First-principles data

According to DFT (r2SCAN), Ca5In2Sb (I4/mcm) has a ΔE_hull of 59 meV/atom, a cohesive energy (E_coh) of 2.89 eV/atom, a DOS(EF) of 0.68 per eV per atom, an unrenormalized Sommerfeld coefficient γ0 of 12.80 mJ/(mol K²), a density of 3.61 g/cc and a formation energy with SOC of -0.674 eV/atom. At the r²SCAN+rVV10 level, TlOsOBr4 (C2/m) shows a ΔE_hull of 0.0 meV/atom, a cohesive energy (E_coh) of 3.47 eV/atom, a DOS(EF) of 0.36 per eV per atom, an unrenormalized Sommerfeld coefficient γ0 of 5.88 mJ/(mol K²), a density of 7.11 g/cc and a formation energy with SOC of -0.645 eV/atom. According to PBEsol+DMFT, WCoNi2Al4 (P4/mmm) has a Sommerfeld coefficient of 24.640 mJ/(mol K²). According to DFT (r2SCAN), Be2(BO3)(OH) (Pbca) has a 50 K vibrational entropy of 1.6 J/(mol K), a 100 K vibrational entropy of 10.4 J/(mol K), a 200 K vibrational entropy of 38.4 J/(mol K), a 298 K vibrational entropy of 69.6 J/(mol K), a 600 K vibrational entropy of 157.6 J/(mol K) and a 1000 K vibrational entropy of 241.6 J/(mol K). According to a learned potential, harmonic, at constant volume, on a structure that the potential relaxed and DFT didn't, half-Heusler MgCuSn has a harmonic heat capacity at 298 K by a learned potential of 71.1 J/(mol K). According to DFT (r2SCAN), Na4ThNp3S8 (R-3m) has a ΔE_hull of 20 meV/atom, a cohesive energy (E_coh) of 4.86 eV/atom, a DOS(EF) of 0.35 per eV per atom, an unrenormalized Sommerfeld coefficient γ0 of 13.3 mJ/(mol K²), a density of 5.59 g/cc and a formation energy with SOC of -1.884 eV/atom. At the r²SCAN, harmonic level, Ni4BeSi (P4/mmm) shows a high-to-low edge ratio of the lowest-lying vibrational band gap at the r2SCAN level (1 if no gap opens) of 1.39, a zero-point energy EZP from r2SCAN phonons of 50.4 meV/atom, a phonon entropy at 298 K calculated with r2SCAN of 138.0 J/(mol K) and a r2SCAN harmonic volumetric specific heat at 298 K of 3.6 MJ/(m³·K). At the DFT (r2SCAN) level, Sr2AgAl7 (P-4m2) shows a ΔE_hull of 19 meV/atom, a cohesive energy (E_coh) of 3.43 eV/atom, a DOS(EF) of 0.25 per eV per atom, an unrenormalized Sommerfeld coefficient γ0 of 5.9 mJ/(mol K²) and a density of 3.56 g/cc. According to PBEsol+DMFT, TiGaSb (P4/nmm) has a Sommerfeld coefficient of 8.124 mJ/(mol K²). According to DFT (r2SCAN), Ti2TaZn6 (P6/mmm) has a ΔE_hull of 87 meV/atom, a cohesive energy (E_coh) of 3.07 eV/atom, a DOS(EF) of 0.55 per eV per atom, an unrenormalized Sommerfeld coefficient γ0 of 11.61 mJ/(mol K²), a density of 8.25 g/cc and a formation energy with SOC of -0.161 eV/atom. According to DFT (r2SCAN), Zn3Al2 (P21/m) has a ΔE_hull of 34 meV/atom, a cohesive energy (E_coh) of 2.29 eV/atom, a DOS(EF) of 0.27 per eV per atom, an unrenormalized Sommerfeld coefficient γ0 of 3.20 mJ/(mol K²) and a density of 5.50 g/cc. At the PBEsol+DMFT level, V2In (I4/mmm) (+1.5% uniaxial strain along [001]) shows a Sommerfeld coefficient of 6.900 mJ/(mol K²). As measured, ZrSiO4 (I41/amd) has a heat capacity of 98.7 J/(mol K) (298.15 K, evaluated compilation). As measured, ZrSiO4 (phase not stated) has a linear thermal expansion coefficient of 4.2 10⁻⁶/K. As measured, ZrSiO4 (zircon, I41/amd) has a Grüneisen parameter of 0.89 (from thermal expansion, bulk modulus and specific heat, from elastic constants) and a standard entropy of 84 J/(mol K) (298 K). At the DFT (PBEsol) level, scheelite-type zirconium(IV) silicate (ZrSiO4) shows an average linear CTE at 300 K of 4.338 ppm/K, a thermodynamic Grüneisen parameter γth at 300 K of 1.109, a CP(T = 300 K) of 100.32 J/(mol K) and a standard entropy at 298.15 K of 79.32 J/(mol K). At the DFT (r2SCAN) level, Y2Ni12P7 (P-6) shows a ΔE_hull of 0.0 meV/atom, a cohesive energy (E_coh) of 4.99 eV/atom, a DOS(EF) of 0.47 per eV per atom, an unrenormalized Sommerfeld coefficient γ0 of 23.3 mJ/(mol K²) and a density of 7.12 g/cc. At the PBEsol+DMFT level, VTa2 (P-3m1) shows a Sommerfeld coefficient of 13.161 mJ/(mol K²). At the DFT (r2SCAN) level, lead palladium oxide (PbPdO2) (Imma) shows a CV,m at 50 K of 23.2 J/(mol K), a CV,m at 100 K of 42.8 J/(mol K), a CV,m at 200 K of 69.2 J/(mol K), a CV,m at 298 K of 82.4 J/(mol K), a CV,m at 600 K of 94.8 J/(mol K) and a CV,m at 1000 K of 98.0 J/(mol K). At the PBEsol+DMFT level, MoSi4C5 (R3m) shows a Sommerfeld coefficient of 3.11 mJ/(mol K²). At the PBEsol+DMFT level, Ca2PdRh (Fm-3m) (on the lattice of Ca2PdAu) shows a Sommerfeld coefficient of 3.904 mJ/(mol K²). At the PBEsol+DMFT level, BaRh2GaAs (I4mm) (+1% biaxial strain in the (100) plane, other dimensions held) shows a Sommerfeld coefficient of 3.585 mJ/(mol K²). At the DFT (r2SCAN) level, LaRh2Sn (P63/mmc) shows a ΔE_hull of 39 meV/atom, a cohesive energy (E_coh) of 5.28 eV/atom, a DOS(EF) of 0.56 per eV per atom, an unrenormalized Sommerfeld coefficient γ0 of 5.32 mJ/(mol K²), a density of 9.10 g/cc and a formation energy with SOC of -0.759 eV/atom. According to DFT (r2SCAN), Cu2Ag3In4 (C2/m) has a ΔE_hull of 93 meV/atom, a cohesive energy (E_coh) of 2.86 eV/atom, a DOS(EF) of 0.29 per eV per atom, an unrenormalized Sommerfeld coefficient γ0 of 6.21 mJ/(mol K²) and a density of 8.53 g/cc. According to DFT (r2SCAN), YPd8Pt4 (I4/mmm) has a ΔE_hull of 55 meV/atom, a cohesive energy (E_coh) of 4.88 eV/atom, a DOS(EF) of 1.06 per eV per atom, an unrenormalized Sommerfeld coefficient γ0 of 32.4 mJ/(mol K²), a density of 13.33 g/cc and a formation energy with SOC of -0.294 eV/atom. At the DFT (r2SCAN) level, Ti13Rh8Al9 (R3m) shows a ΔE_hull of 0.0 meV/atom, a cohesive energy (E_coh) of 5.36 eV/atom, a DOS(EF) of 0.21 per eV per atom, an unrenormalized Sommerfeld coefficient γ0 of 15.0 mJ/(mol K²) and a density of 6.07 g/cc. At the r²SCAN+rVV10, harmonic level, Ga3Te4 (P-43m) shows a high-to-low edge ratio of the lowest-lying vibrational band gap at the r2SCAN level (1 if no gap opens) of 1.48, a zero-point energy EZP from r2SCAN phonons of 20.6 meV/atom and a phonon entropy at 298 K calculated with r2SCAN of 321.3 J/(mol K). According to DFT (r2SCAN), LaPd2Al4 (Pnma) has a ΔE_hull of 2 meV/atom, a cohesive energy (E_coh) of 4.59 eV/atom, a DOS(EF) of 0.36 per eV per atom, an unrenormalized Sommerfeld coefficient γ0 of 6.02 mJ/(mol K²) and a density of 5.80 g/cc. According to PBEsol+DMFT, Y2Ir2Co (Immm) (at 15 gigapascals) has a Sommerfeld coefficient of 31.695 mJ/(mol K²). At the DFT (r2SCAN) level, TaRh2Zn (Fm-3m) shows a ΔE_hull of 50 meV/atom, a cohesive energy (E_coh) of 5.68 eV/atom, a DOS(EF) of 0.67 per eV per atom, an unrenormalized Sommerfeld coefficient γ0 of 6.28 mJ/(mol K²), a density of 12.87 g/cc and a formation energy with SOC of -0.607 eV/atom. According to r²SCAN+U, manganese dihydrogen pyrophosphate (MnH2P2O7) (C2/c) has a 50 K vibrational entropy of 12 J/(mol K), a 100 K vibrational entropy of 47 J/(mol K), a 200 K vibrational entropy of 116 J/(mol K), a 298 K vibrational entropy of 176 J/(mol K), a 600 K vibrational entropy of 318 J/(mol K) and a 1000 K vibrational entropy of 448 J/(mol K). According to DFT (r2SCAN), PdAuTeO6 (C2/c) has a CV,m at 50 K of 28.8 J/(mol K), a CV,m at 100 K of 68.4 J/(mol K), a CV,m at 200 K of 131.4 J/(mol K), a CV,m at 298 K of 168.3 J/(mol K), a CV,m at 600 K of 207.0 J/(mol K) and a CV,m at 1000 K of 217.8 J/(mol K). According to r²SCAN+rVV10, Ag2CdSnTe4 (I-42m) has a 50 K vibrational entropy of 92.0 J/(mol K), a 100 K vibrational entropy of 187.2 J/(mol K), a 200 K vibrational entropy of 310.4 J/(mol K), a 298 K vibrational entropy of 387.2 J/(mol K), a 600 K vibrational entropy of 524.8 J/(mol K) and a 1000 K vibrational entropy of 626.4 J/(mol K). According to DFT (r2SCAN), LaNiBN (P4/nmm) has a CV,m at 50 K of 14.8 J/(mol K), a CV,m at 100 K of 39.6 J/(mol K), a CV,m at 200 K of 68.0 J/(mol K), a CV,m at 298 K of 80.8 J/(mol K), a CV,m at 600 K of 93.2 J/(mol K) and a CV,m at 1000 K of 97.2 J/(mol K). According to DFT (r2SCAN), Ni2Pt5B4 (C2/m) has a ΔE_hull of 84 meV/atom, a cohesive energy (E_coh) of 5.88 eV/atom, a DOS(EF) of 0.32 per eV per atom, an unrenormalized Sommerfeld coefficient γ0 of 8.2 mJ/(mol K²), a density of 14.81 g/cc and a formation energy with SOC of -0.178 eV/atom.